Formula; Symmetry; Theory; Compression modulus [GPa]; experiment
tetragonal Pt5SnP; P4/mmm; r²SCAN; 220; -
cubic yttrium hexaboride (YB6); Pm-3m; r²SCAN; 180; bulk modulus = 165.9 GPa (cubic CaB6-type, 300 K, synchrotron X-ray diffraction in diamond anvil cell)